Simulation summary

Crystal; Symmetry; System; Functional; Remark; Result; measured
MnSe; P63mc; (10-10) surface, 7.2 Å film; PBEsol+DMFT; not the ground state; calculated band gap 2.50 eV; MnSe (P63mc): band gap 3.5 eV (nanostructure, optical gap)
tetragonal LaOCl; P4/nmm, tetragonal; 600 K; DFT (r2SCAN); -; "median free path (heat carriers) 5.5 nm; median speed (heat carriers) 2.5 km/s; median lifetime (heat carriers) 2.6 ps"; -